DFT results

Crystal  Space group  Case  experimental value  Method  Remark  Mean atomic volume [A^3/atom]
MnPdAl2  No. 123  -  -  r2SCAN  -  14.2
Sr3FeSb2O9  No. 12  -  -  r2SCAN+U  -  13.0
AlTi4Ge2AsO16  No. 51  -  -  r2SCAN+rVV10  -  9.7
CuAu-type NbIr  -  -0.8% biaxial strain parallel to (110)  unstrained NbIr (P4/mmm): volume 15.65 Å³/atom (diffraction)  vdW-DF-cx  -  15.7
Ba2ZnGe  No. 160  -  -  HSE12  -  38.7
SrCa2S3  No. 164  -  -  r2SCAN  -  24.6
MoO3  No. 7  -  MoO3 (Pnma): volume 12.69 Å³/atom (diffraction)  r2SCAN+rVV10  -  12.7
Nb8Sn  No. 139  -  -  PET-OMat-S (machine-learned potential)  -  18.7
ZnMo6N6  Fm-3m  -  -  r2SCAN  -  11.1
hcp Ni  No. 194  -3% biaxial strain parallel to (10-10)  unstrained Ni (Fm-3m): volume 10.94 Å³/atom (293 K, diffraction)  LDA  -  9.8
ordered Al0.75Ga0.25PS3Se  No. 1  +0.5% biaxial strain parallel to (001)  -  PBEsol  -  23.0
C4H12Al2B12Cl12  No. 14  pressurized to 2 GPa  C4H12Al2B12Cl12 (P21/c) at ambient pressure: volume 15.47 Å³/atom (100 K, diffraction)  HSE06+D3  -  13.6
La3B2C2N2  No. 12  -  -  AM05  -  15.4
BaHgCdBr6  No. 149  -  -  r2SCAN+rVV10  -  34.0
HfRuN  No. 129  -  -  r2SCAN  -  12.5
columbite CoNb2O6  -  -  volume 11.32 Å³/atom (diffraction)  revPBE  -  11.8
Na2SiS3  No. 36  -  -  BEEF-vdW  -  24.4
Pd2Al  Pnma  -  -  r2SCAN  -  14.3
Ir4Ge3  No. 62  -  -  r2SCAN  -  15.0
ThSiO4  I41/amd  -  volume 13.39 Å³/atom (diffraction)  r2SCAN  -  13.5
Fe2Co2PtNi  No. 123  -  -  HSEsol  -  12.0
Y2GeCl8  No. 12  -  -  r2SCAN+rVV10  -  24.9
MgLu2GeO6  No. 146  +1.2% biaxial strain parallel to (0001)  -  SevenNet-0 (machine-learned potential)  -  11.7
Os2OCl8  No. 12  -  -  r2SCAN+rVV10  -  24.7
KSrCoBr5  No. 15  -  -  r2SCAN+U+rVV10  -  35.2
Tm2MgC  R-3m  -  -  r2SCAN  -  22.4
C7H6ClNO4S  No. 2  under uniaxial strain of -0.5% in the [001] direction  unstrained C7H6ClNO4S (P-1): volume 11.39 Å³/atom (298 K, diffraction)  rVV10  doubtful: the cell may not be fully relaxed  10.8
ordered Hg0.5Cd0.5In2Se4  No. 216  -  -  r2SCAN  -  26.9
Al2CrN3  No. 12  -  -  HSE06  -  8.5
La3GeTe2  No. 71  -  -  r2SCAN+D4  -  33.0
Ba3MnTi2O9  No. 164  -  -  r2SCAN+U  -  12.5
Al2SSe2  No. 164  -  -  r2SCAN+rVV10  -  20.7